HfZr2NbN (P4/mmm)
functional: r²SCAN
E<sub>hull</sub>: 76 meV atom⁻¹
cohesive energy per atom: 6.55 eV per atom
density of states at the Fermi level: 0.56 per eV per atom
bare electronic specific heat coefficient γ: 6.65 mJ/(mol K²)
ρ: 8.63 g/cm³
heat of formation with spin-orbit effects included: -0.761 eV per atom

As2 Ge3 P1 (C2/m, #12)
functional: r2SCAN+rVV10, harmonic
upper-to-lower edge frequency ratio of the lowest phonon band gap (r2SCAN, 1 if no gap): 1.09
r2SCAN ZPE: 37.1 meV atom⁻¹
r2SCAN vibrational entropy at 298 K: 186.0 J/(mol K)

Pt3 Sc2 Sr1 (P4/mmm, #123)
functional: r²SCAN
E<sub>hull</sub>: 26 meV atom⁻¹
cohesive energy per atom: 5.64 eV per atom
density of states at the Fermi level: 0.53 per eV per atom
bare electronic specific heat coefficient γ: 7.56 mJ/(mol K²)
ρ: 10.65 g/cm³
heat of formation with spin-orbit effects included: -1.114 eV per atom

Mo1 Pt3 Zn2 (P4/mmm, #123)
functional: r²SCAN
E<sub>hull</sub>: 22 meV atom⁻¹
cohesive energy per atom: 4.78 eV per atom
density of states at the Fermi level: 0.45 per eV per atom
bare electronic specific heat coefficient γ: 6.30 mJ/(mol K²)
ρ: 15.48 g/cm³
heat of formation with spin-orbit effects included: -0.495 eV per atom

Cr1 Cu6 O8 (Pm-3, #200)
functional: r2SCAN+U
vibrational contribution to the entropy at 50 K: 14 J/(mol K)
vibrational contribution to the entropy at 100 K: 61 J/(mol K)
vibrational contribution to the entropy at 200 K: 180 J/(mol K)
vibrational contribution to the entropy at 298 K: 284 J/(mol K)
vibrational contribution to the entropy at 600 K: 512 J/(mol K)
vibrational contribution to the entropy at 1000 K: 694 J/(mol K)

O8 Sr6 Zr1 (Fm-3m, #225)
functional: r2SCAN, harmonic, at constant volume
lattice specific heat at 298 K in the harmonic approximation (r2SCAN): 322 J/(mol K)

Ge2 Ni5 Rh1 (Pbam, #55)
functional: r²SCAN
E<sub>hull</sub>: 37 meV atom⁻¹
cohesive energy per atom: 4.80 eV per atom
density of states at the Fermi level: 0.54 per eV per atom
bare electronic specific heat coefficient γ: 10.16 mJ/(mol K²)
ρ: 9.70 g/cm³

Co1 Ni1 Ti4 (P4/mcc, #124)
functional: r²SCAN
E<sub>hull</sub>: 66 meV atom⁻¹
cohesive energy per atom: 4.90 eV per atom
density of states at the Fermi level: 1.15 per eV per atom
bare electronic specific heat coefficient γ: 16.32 mJ/(mol K²)
ρ: 5.82 g/cm³

Al1 Cu2 Fe1 O4 (P-3m1, #164)
functional: harmonic phonons (r2SCAN+U, with PBEsol+U's Born charges)
imaginary soft-mode frequency from r2SCAN with a Hubbard U correction (most negative value, 0 if none): 0 cm⁻¹
maximum phonon frequency ω<sub>max</sub> calculated with r²SCAN+U: 836 cm⁻¹
average vibrational frequency from r2SCAN with a Hubbard U correction: 368 cm⁻¹
ratio of upper to lower edge of the lowest phonon band gap (r2SCAN+U, 1 if no gap): 1
E<sub>ZPE</sub> (r²SCAN+U): 68.4 meV atom⁻¹
vibrational entropy at 298 K (r2SCAN+U): 154.4 J/(mol K)

Ge2 La2 Ru1 (C2/m, #12)
functional: r²SCAN
E<sub>hull</sub>: 61 meV atom⁻¹
cohesive energy per atom: 5.17 eV per atom
density of states at the Fermi level: 0.61 per eV per atom
bare electronic specific heat coefficient γ: 7.20 mJ/(mol K²)
ρ: 7.31 g/cm³

YZrSb2 (R-3m)
functional: r2SCAN+rVV10
E<sub>hull</sub>: 65 meV atom⁻¹
cohesive energy per atom: 5.03 eV per atom
density of states at the Fermi level: 0.56 per eV per atom
bare electronic specific heat coefficient γ: 5.24 mJ/(mol K²)
ρ: 6.55 g/cm³
heat of formation with spin-orbit effects included: -1.058 eV per atom

Ag1 B1 S2 (P2<sub>1</sub>, #4)
functional: r²SCAN
vibrational contribution to the entropy at 50 K: 24.0 J/(mol K)
vibrational contribution to the entropy at 100 K: 50.0 J/(mol K)
vibrational contribution to the entropy at 200 K: 90.4 J/(mol K)
vibrational contribution to the entropy at 298 K: 120.4 J/(mol K)
vibrational contribution to the entropy at 600 K: 181.2 J/(mol K)
vibrational contribution to the entropy at 1000 K: 230.0 J/(mol K)

Al1 Cu1 Fe1 Ti1 (F-43m, #216)
functional: r²SCAN
E<sub>hull</sub>: 31 meV atom⁻¹
cohesive energy per atom: 4.50 eV per atom
density of states at the Fermi level: 0.60 per eV per atom
bare electronic specific heat coefficient γ: 5.64 mJ/(mol K²)
ρ: 6.13 g/cm³

Mg1 Rh4 Sc1 (F-43m, #216), in the unit cell of MgLaRh<sub>4</sub>
functional: PBEsol+DMFT
electronic heat capacity coefficient: 12.222 mJ/(mol K²)

ThCr2Si2-type BaRu<sub>2</sub>As<sub>2</sub> (I4/mmm, #139)
functional: r²SCAN
λ<sub>ep</sub>: 0.22
Σλ_ν/λ for the three lowest phonon branches (ν = 1–3): 31 %
SC transition temperature (Tc): 0.00 K
T<sub>c</sub>^aniso: 0.00 K
electronic heat capacity coefficient renormalised by electron-phonon coupling: 4.8 mJ/(K² mol of formula units)
density of states at the Fermi level for both spins: 0.34 per eV per atom
expt.: Sommerfeld coefficient = 4.9 mJ/(mol K²) (below 8 K, from the heat capacity, on a polycrystal)

amorphous 66.7GeO<sub>2</sub>–33.3Ta<sub>2</sub>O<sub>5</sub> (mol%)
functional: r2SCAN+rVV10
remark: a learned potential made the glass
phonon entropy at room temperature: 2.37 k_B per atom
ZPE: 75.6 meV atom⁻¹

Au2 Ba1 S4 Si1 (I222, #23)
functional: r2SCAN+rVV10
vibrational contribution to the entropy at 50 K: 56.0 J/(mol K)
vibrational contribution to the entropy at 100 K: 120.0 J/(mol K)
vibrational contribution to the entropy at 200 K: 216.0 J/(mol K)
vibrational contribution to the entropy at 298 K: 284.0 J/(mol K)
vibrational contribution to the entropy at 600 K: 414.4 J/(mol K)
vibrational contribution to the entropy at 1000 K: 514.4 J/(mol K)

Ga2 Gd1 (P6/mmm, #191)
functional: r²SCAN
E<sub>hull</sub>: 0.0 meV atom⁻¹
cohesive energy per atom: 3.98 eV per atom
density of states at the Fermi level: 0.36 per eV per atom
bare electronic specific heat coefficient γ: 2.55 mJ/(mol K²)
ρ: 7.72 g/cm³

Cu4 La2 Mg1 Si3 (P-4m2, #115)
functional: r²SCAN
E<sub>hull</sub>: 42 meV atom⁻¹
cohesive energy per atom: 4.41 eV per atom
density of states at the Fermi level: 0.42 per eV per atom
bare electronic specific heat coefficient γ: 10.0 mJ/(mol K²)
ρ: 5.97 g/cm³

GeP (R-3m)
functional: r2SCAN+rVV10
C<sub>v</sub>(50 K): 10.8 J/(mol K)
C<sub>v</sub>(100 K): 22.8 J/(mol K)
C<sub>v</sub>(200 K): 37.8 J/(mol K)
C<sub>v</sub>(298 K): 43.6 J/(mol K)
C<sub>v</sub>(600 K): 48.2 J/(mol K)
C<sub>v</sub>(1000 K): 49.2 J/(mol K)
expt.: GeP (C2/m): heat capacity = 44.36 J/(mol K) (298.15 K, low-temperature calorimetry)

Pr2BiO2 (I4/mmm)
functional: r²SCAN
remark: 4f levels left out
E<sub>hull</sub>: 0.0 meV atom⁻¹
density of states at the Fermi level: 0.14 per eV per atom
bare electronic specific heat coefficient γ: 1.65 mJ/(mol K²)
ρ: 7.52 g/cm³
heat of formation with spin-orbit effects included: -2.776 eV per atom

N1 S1 Zr4 (I4<sub>1</sub>md, #109)
functional: r²SCAN
E<sub>hull</sub>: 91 meV atom⁻¹
cohesive energy per atom: 6.31 eV per atom
density of states at the Fermi level: 0.53 per eV per atom
bare electronic specific heat coefficient γ: 7.50 mJ/(mol K²)
ρ: 6.12 g/cm³

Li3AlN2 (Ia-3)
functional: r²SCAN
C<sub>v</sub>(50 K): 1.8 J/(mol K)
C<sub>v</sub>(100 K): 17.4 J/(mol K)
C<sub>v</sub>(200 K): 65.4 J/(mol K)
C<sub>v</sub>(298 K): 97.8 J/(mol K)
C<sub>v</sub>(600 K): 133.2 J/(mol K)
C<sub>v</sub>(1000 K): 143.4 J/(mol K)

In1 Mg2 Pt1 (P4/mmm, #123)
functional: r²SCAN
E<sub>hull</sub>: 80 meV atom⁻¹
cohesive energy per atom: 3.43 eV per atom
density of states at the Fermi level: 0.26 per eV per atom
bare electronic specific heat coefficient γ: 2.40 mJ/(mol K²)
ρ: 7.88 g/cm³
heat of formation with spin-orbit effects included: -0.532 eV per atom

As1 La4 Pt1 S2 (P2/m, #10)
functional: r2SCAN+rVV10
E<sub>hull</sub>: 81 meV atom⁻¹
cohesive energy per atom: 5.97 eV per atom
density of states at the Fermi level: 0.64 per eV per atom
bare electronic specific heat coefficient γ: 12.00 mJ/(mol K²)
ρ: 6.85 g/cm³
heat of formation with spin-orbit effects included: -1.925 eV per atom

Co1 Ta2 (I4/mcm, #140)
functional: r²SCAN
C<sub>v</sub>(50 K): 22.8 J/(mol K)
C<sub>v</sub>(100 K): 49.8 J/(mol K)
C<sub>v</sub>(200 K): 66.6 J/(mol K)
C<sub>v</sub>(298 K): 70.8 J/(mol K)
C<sub>v</sub>(600 K): 73.8 J/(mol K)
C<sub>v</sub>(1000 K): 74.4 J/(mol K)

IrCo4Ag3 (P3m1)
functional: PBEsol+DMFT
electronic heat capacity coefficient: 96.08 mJ/(mol K²)

Mg1 V1 Zn6 (P4/mmm, #123)
functional: r²SCAN
E<sub>hull</sub>: 68 meV atom⁻¹
cohesive energy per atom: 1.95 eV per atom
density of states at the Fermi level: 0.29 per eV per atom
bare electronic specific heat coefficient γ: 5.52 mJ/(mol K²)
ρ: 6.54 g/cm³

Ni6Cu2N (Fm-3m)
functional: r²SCAN
E<sub>hull</sub>: 18 meV atom⁻¹
cohesive energy per atom: 4.49 eV per atom
density of states at the Fermi level: 0.68 per eV per atom
bare electronic specific heat coefficient γ: 14.40 mJ/(mol K²)
ρ: 8.89 g/cm³

Au2 Ga1 Sn1 (Pmmn, #59)
functional: r²SCAN
E<sub>hull</sub>: 23 meV atom⁻¹
cohesive energy per atom: 3.39 eV per atom
density of states at the Fermi level: 0.29 per eV per atom
bare electronic specific heat coefficient γ: 2.76 mJ/(mol K²)
ρ: 11.64 g/cm³
heat of formation with spin-orbit effects included: -0.164 eV per atom

Cd3 Nb1 (Pm-3m, #221), in the unit cell of NbIr<sub>3</sub>
functional: PBEsol+DMFT
electronic heat capacity coefficient: 3.120 mJ/(mol K²)

Nb1 Re2 Zr1 (P4/mmm, #123)
functional: PBEsol+DMFT
electronic heat capacity coefficient: 5.500 mJ/(mol K²)